Cs3Sn3Bi in No. 173; r²SCAN+rVV10; theoretical density 4.22 g/cm^3; energy relative to the most stable decomposition products 105 meV atom⁻¹; cohesive energy Ec 2.51 eV/atom
LaCd5Sb4 in No. 164; DFT (r2SCAN); net magnetic moment μ 0.00 μB/atom
CsRb2H2(BH4) in No. 156; r²SCAN+rVV10; theoretical density 2.69 g/cm^3; energy relative to the most stable decomposition products 15 meV atom⁻¹; cohesive energy Ec 2.65 eV/atom
BaCuP in No. 194; r²SCAN+rVV10; ΔHf -0.90 eV/atom
KCuSe in P63/mmc; DFT (r2SCAN); m*e along the lightest axis 0.10 m₀; effective electron mass mn* in the direction of largest mass 0.46 m₀; DOS effective mass of electrons mde 0.16 m₀; vertical energy gap from the conduction band edge to the next band up 0.95 eV; minimum energy separation to the next conduction band for states near the CBM 0.82 eV; effective hole mass mh* along the direction of smallest mass 0.34 m₀
Au (gold) in No. 225; DFT-PBEsol; lattice parameter a 4.083 Å; theoretical density 19.22 g/cm^3; average nearest-neighbor distance 2.887 Å; mean separation ⟨d⟩ between gold and its 12 closest neighbors 2.887 Å; vs observed: a = 4.07 Å (face-centered cubic, 293 K, printed as angstrom, possibly old kX scale), density = 19.3 g/cm³ (fc cubic, 293 K)
CdCO3 (cadmium(II) carbonate) in No. 190; hybrid DFT (HSE06); calculated direct band gap 5.15 eV
LaZn5 in No. 191; DFT-PBEsol; mean atomic volume 17.4 A^3/atom; vs observed: volume = 18.36 Å³/atom (296 K, diffraction)